{"formula": "Na3Sr3GaP4", "sg": "P63mc", "case": "at 600 K", "xc": "r²SCAN+rVV10", "cubic force at classical thermal amplitudes (% of harmonic)": 29, "percent of heat-carrying phonon scattering due to four-phonon processes": 11, "percentage of κ_lat carried by phonon coherences": 32}
{"formula": "EuAu₂Al₂", "sg": "P4/nmm", "xc": "r²SCAN+U", "mean Eu spin magnetic moment including the spin polarization it induces [μ_B]": 7.26}
{"formula": "GaBi", "sg": "P4/nmm", "xc": "r²SCAN+rVV10", "density of states at the Fermi energy [per eV per atom]": 0.48}
{"formula": "CuNi₃S₈", "sg": "R3̄", "xc": "r²SCAN", "saturation magnetisation μ_0M_s [T]": 0.098, "spin polarization at the Fermi level [%]": 50}
{"formula": "Bi8Cu7S15", "sg": "Pm", "xc": "r²SCAN", "computed bandgap [eV]": 0.00}
{"formula": "Ba₃(BO₃)(PO₄)", "sg": "P6₃mc", "xc": "r²SCAN", "shortest B–O bond length [Å]": 1.39, "shortest P–O bond length [Å]": 1.54, "shortest Ba–O bond length [Å]": 2.54}
{"formula": "Cu2(dobdc) (C₈H₂Cu₂O₆)", "xc": "r²SCAN+rVV10", "average Bader volume of Cu [Å^3]": 11.4, "average Bader volume of H [Å^3]": 5.8, "average Bader volume of C [Å^3]": 8.8, "average Bader volume of O [Å^3]": 14.1}
{"formula": "NaSc₂SbO₆", "sg": "R3", "case": "on the lattice of NaSc2BiO6", "xc": "SevenNet-0 (machine-learned potential)", "bulk modulus K [GPa]": 96}
{"formula": "Tm₈CoIn₃", "sg": "P6₃mc", "xc": "r²SCAN", "remark": "metallic, and in good metals electrons carry most of the heat", "bulk-to-shear modulus ratio": 1.63, "longitudinal elastic wave velocity (vl) [km/s]": 3.39, "transverse elastic wave velocity vt [km/s]": 1.97, "Debye sound velocity vD [km/s]": 2.19, "Debye temperature [K]": 221, "lower limit of lattice thermal conductivity [W/m-K]": 0.47}
{"formula": "TlPbBr2Cl", "sg": "Cmcm", "xc": "r²SCAN+rVV10", "electron occupation of the 6s subshell per thallium atom": 2.0, "centroid of the occupied Tl 6s PDOS (E_VBM = 0) [eV]": -3.31, "electron occupation of the 6p subshell per thallium atom": 0.8, "electron occupation of the 6s subshell per lead atom": 2.0, "centroid of the occupied Pb 6s PDOS (E_VBM = 0) [eV]": -6.31, "electron occupation of the 6p subshell per lead atom": 1.3}
{"formula": "ordered Sc₁.₅In₀.₅N", "sg": "P6₃/mmc", "xc": "r²SCAN", "ρ(300 K) for 8 nm × 8 nm wire (r2SCAN, SOC-corrected where applicable) [μΩ·cm]": 21.5, "τ_Drude (300 K, r2SCAN, SOC-corrected where applicable) [fs]": 16.3, "ρph(77 K) from Ziman's formula (r2SCAN, with any SOC correction) [μΩ·cm]": 2.33, "plasma frequency ωp (r²SCAN, with any spin-orbit correction) [eV]": 4.11, "(1/ρ)(dρ/dT) of the phonon-limited resistivity at 300 K in r2SCAN with any SOC correction [% per K]": 0.405, "resistivity anisotropy ρ_max/ρ_min (r2SCAN, with any spin-orbit correction)": 15.43}
{"formula": "WCr₃Ir₄", "sg": "I4/mmm", "xc": "r²SCAN", "volume per atom [Å³ per atom]": 14.0}
{"formula": "SnO₂(110) covered by TiO₂(100) [P4₂/mnm], lattice match 2", "xc": "r²SCAN+rVV10 with HSE06 band edges", "VBO (TiO₂ − SnO₂) [eV]": 0.706, "CBO (TiO₂ − SnO₂) [eV]": 1.23}
{"formula": "ordered Hg₀.₂₅Zn₀.₇₅S", "sg": "P3m1", "case": "+2% biaxial strain in the (0001) plane, other dimensions held", "xc": "r²SCAN", "lowest zone-center optical phonon frequency (negative if imaginary) [cm⁻¹]": 30.51}
{"formula": "YPt₆Cu", "sg": "P4/mmm", "xc": "r²SCAN", "average Bader volume of Y [Å^3]": 11.9, "average Bader volume of Pt [Å^3]": 17.4, "average Bader volume of Cu [Å^3]": 10.2}
{"formula": "LiInThTe₃", "sg": "Cmcm", "xc": "r²SCAN+rVV10", "principal EFG component Vzz at the Li site [×10²¹ V/m²]": -0.044, "electric field gradient asymmetry η at the lithium nucleus": 0.11, "size of the Li NMR quadrupolar coupling CQ [MHz]": 0.042, "highest NQR transition frequency for Li [MHz]": 0.021, "principal EFG component Vzz at the In site [×10²¹ V/m²]": 3.20, "electric field gradient asymmetry η at the indium nucleus": 0.43}
{"formula": "Ce₂BiN", "sg": "P4/nmm", "xc": "r²SCAN+rVV10", "remark": "metallic, and in good metals electrons carry most of the heat", "bulk-to-shear modulus ratio": 1.95, "longitudinal elastic wave velocity (vl) [km/s]": 3.55, "transverse elastic wave velocity vt [km/s]": 1.96, "Debye sound velocity vD [km/s]": 2.18, "Debye temperature [K]": 220, "lower limit of lattice thermal conductivity [W/m-K]": 0.48}
{"formula": "I41/amd Sn(100) on Pmmn Cu3Al(100)", "xc": "r²SCAN+rVV10", "ideal work of separation (W_sep) [J/m2]": 1.79, "minimum interfacial distance [Å]": 2.62, "contact potential difference Φ(Sn) − Φ(Cu₃Al) [eV]": -0.754}
{"formula": "Hf₆ON", "sg": "R3̄", "xc": "r²SCAN", "size of the O NMR quadrupolar coupling CQ [MHz]": 0.073, "highest NQR transition frequency for O [MHz]": 0.022, "principal EFG component Vzz at the N site [×10²¹ V/m²]": -0.28, "electric field gradient asymmetry η at the nitrogen nucleus": 0.00, "size of the N NMR quadrupolar coupling CQ [MHz]": 0.139, "highest NQR transition frequency for N [MHz]": 0.104}
{"formula": "ordered Cd₀.₂Zn₀.₈Se", "sg": "R3m", "case": "-1.5% biaxial strain in the (0001) plane", "xc": "revM11", "remark": "doubtful: the k-mesh, or the interpolation on it, may be too coarse", "computed bandgap [eV]": 7.70, "measured": "Cd0.2Zn0.8Se (alloy, zincblende, F-43m): band gap = 2.37 eV (film, 300 K, spectroscopic ellipsometry)"}
{"formula": "Ag₂MnV₂Te₆", "sg": "C2/m", "xc": "r²SCAN+rVV10", "average Ag Bader charge [e]": 0.27, "average Mn Bader charge [e]": 0.89, "average V Bader charge [e]": 1.14, "average Te Bader charge [e]": -0.62}
{"formula": "CdC₇H₂O₆·3H₂O", "sg": "P1", "xc": "r²SCAN", "remark": "signs depend on the cell's orientation", "nonlinear optical coefficient d33 [pm/V]": 3.14, "nonlinear optical coefficient d22 [pm/V]": -1.13, "nonlinear optical coefficient d13 [pm/V]": 0.79, "nonlinear optical coefficient d23 [pm/V]": -0.43, "nonlinear optical coefficient d11 [pm/V]": 0.36, "nonlinear optical coefficient d32 [pm/V]": -0.28}
{"formula": "cubic V₃Si", "case": "(210)-oriented surface", "xc": "r²SCAN", "work function Φ [eV]": 4.35, "measured": "V3Si (A15 (beta-tungsten structure), Pm-3n): work function = 4.4 eV ((001) face, previous measurement quoted)"}
{"formula": "BaMg₂Au₄Zn", "sg": "R3̄m", "xc": "r²SCAN", "electron occupation of the 5p subshell per barium atom": 6.0, "occupied Ba 5p band centre relative to EF [eV]": -13.81, "electron occupation of the 5d subshell per gold atom": 9.8, "occupied Au 5d band centre relative to EF [eV]": -4.87, "electron occupation of the 3d subshell per zinc atom": 10, "occupied Zn 3d band centre relative to EF [eV]": -7.83}